According to r²SCAN, the (101) surface of PdGa5 (I4/mcm) (ending in Ga over Pd) has an E_vac − E_F of 4.27 eV.
At the r2SCAN+U level, Magnéli phase tetravanadium heptoxide (gap: HSE06, wavelength: 589, thickness: 100) shows a computed E_P at the smallest direct gap of 0.00 eV.
At the r²SCAN level, intermetallic Sc3Ni2Rh (P4/mmm) shows an unscreened free-carrier plasma energy ħω_p of 5.49 eV, a minimum unscreened plasma energy over polarizations of 5.12 eV, a lowest-energy plasmon of 12.72 eV, a Q_LSP (−ε′/ε″) at 633 nm of 0.38, an absorptance averaged over the solar spectrum in the opaque limit of 41 % and a visible light transmittance of a 10 nm film of 50 %.
At the r²SCAN level, intermetallic Mg4In3 (P63/m) shows a mean Bader effective charge Q_B of Mg of 1.20 e and a mean Bader effective charge Q_B of In of -1.60 e.
At the PET-OMat-S (machine-learned potential) level, the (11-20) surface of YZrPSe (R3m) (3.8 Å film) shows a surface formation energy of 1.07 J m-2.
In the lab, Zr3N4 (phase not stated) shows a refractive index of 3.2. According to r²SCAN, Th3P4-type zirconium(IV) nitride has a max. EO coefficient r_ij of 1.39 pm/V, a maximum n³r of 52.6 pm/V, a largest electro-optic n³r normalised to the permittivity along the field of 1.19 pm/V and a refractive index (RI) of 3.354.
At the r2SCAN+U level, the barium lanthanum manganese oxide Ba16LaMn7O32 (C2/m) shows a D_calc of 6.28 g/cm³ and a formation energy ΔE_cp relative to the most competing phases of 36 meV/atom.
At the r2SCAN with HSE06's shift level, melt-quenched amorphous Si0.69P0.21Al0.1Ox (remark: a learned potential made the glass) shows a computed optical gap E_opt from Tauc extrapolation of 7.43 eV and a refractive index at a wavelength of 633 nm of 1.486.
According to r2SCAN+rVV10, ScSb (scandium antimonide) (P63/mmc) has an elastic modulus c11 of 111 GPa, an elastic modulus c12 of 46.9 GPa, an elastic modulus c13 of 50.6 GPa, an elastic modulus c33 of 140 GPa and an elastic modulus c44 of 64.7 GPa.
According to PBEsol, NiPtB2 (I-4m2) (at 4.5 GPa) has an average volume per atom of 12.0 Å³ per atom.
At the GFN1-xTB (tight binding) level, ordered Ge0.3Si0.7 (R3m) ((0001) in-plane biaxial strain of +1.5%, no out-of-plane cell relaxation) shows a computed direct band gap of 1.069 eV.
Experimentally, HoTe (Fm-3m) has a volume of 27.67 Å³/atom (diffraction). At the r2SCAN+rVV10 level, B1 holmium monotelluride shows an average volume per atom of 28.1 Å³ per atom.
At the r²SCAN level, intermetallic SrMg6Sn2 (P4/mmm) shows a 4d-projected local density of states at the Fermi level per eV per strontium atom of 0.25, a 5s-projected local density of states at the Fermi level per eV per tin atom of 0.048 and a 5p-projected local density of states at the Fermi level per eV per tin atom of 0.38.
According to HSE06 with spin–orbit coupling, electrons in HgCu2GeSeS3 (Cm) has a max. power factor/τ (T = 300 K) of 1.4 ×10¹⁰ W/(m K² s), a max. power factor/τ (T = 600 K) of 6.3 ×10¹⁰ W/(m K² s) and a max. power factor/τ (T = 900 K) of 15 ×10¹⁰ W/(m K² s).
At the PET-OMAD-S (machine-learned potential) level, Ti3Si5C8 (P3m1) shows an elastic constant C44 of 58.06 GPa, a Poisson's ratio ν_H in the Hill approximation of 0.286, a longitudinal acoustic velocity (polycrystalline average) of 9.452 km/s, a polycrystalline transverse sound velocity of 5.174 km/s and a Debye temperature from elastic constants of 765.1 K.
According to r2SCAN+rVV10, the francium lithium iodide Fr2Li3I5 (C2/m) has a distance to the convex hull of 5 meV/atom, a D_calc of 4.69 g/cm³ and a formation energy with SOC of -1.499 eV/atom.
According to HSE06, SrCa2SnTe4 (P2/m) has an electronic contribution to the dielectric constant of 7.68, a refractive index (RI) of 2.77, a birefringence of 0.119, a below-bandgap Fresnel reflectance of 0.221 and an electronic polarizability of 44.1 Å³ per formula unit.
At the r²SCAN level, a neutral Ir vacancy in CaIrO3 (Cmcm) (Ir-rich) shows an E_f (unrelaxed) of 5.64 eV and a ΔM_tot of 1.4 μ_B.
According to HSE06+D3(BJ), 1T-hafnium ditelluride (at 1.5 gigapascals) has a N(E) within ~0.2 eV of E_F of 0.200 states/eV per atom and a mean magnitude of the group velocity on the Fermi surface of 5.210 10⁵ m/s.
According to r²SCAN, the yttrium nickel silicide Y2Ni3Si5 (Ibam) has an unscreened free-carrier plasma energy ħω_p of 3.36 eV, a minimum unscreened plasma energy over polarizations of 2.69 eV, a lowest-energy plasmon of 17.84 eV, an absorptance averaged over the solar spectrum in the opaque limit of 45 %, a visible light transmittance of a 10 nm film of 25 % and a hyperbolic bandwidth of 0.00 eV.
At the r2SCAN+U+rVV10 level, InMnIBr2 (P21/m) shows a mean Bader effective charge Q_B of Mn of 1.27 e, a mean Bader effective charge Q_B of In of 0.64 e, a mean Bader effective charge Q_B of I of -0.57 e and a mean Bader effective charge Q_B of Br of -0.67 e.
According to r²SCAN, the vanadium oxide V2O (P-3m1) (lattice fixed to that of Ti2O) has a lowest optical-branch frequency at the BZ center (negative for an imaginary mode) of -136.0 cm^-1.
According to r2SCAN+U, Fe2Ti3VP6O24 (P1) has a density-of-states mass of conduction electrons of 12 m₀, an effective conduction band density of states (300 K) of 1.1e+21 cm^-3, a separation between the lowest conduction band and the next one of the same spin of 0.01 eV, a ΔE from CBM to opposite-spin CBM of 0.15 eV, a m_h* (DOS) of 13 m₀ and an effective valence band density of states (300 K) of 1.2e+21 cm^-3.
According to r²SCAN, intermetallic VMnIrZn (F-43m) has a n(Zn 3d) per atom summed over filled states of 9.9 and an occupied Zn 3d band center relative to the Fermi level of -7.61 eV.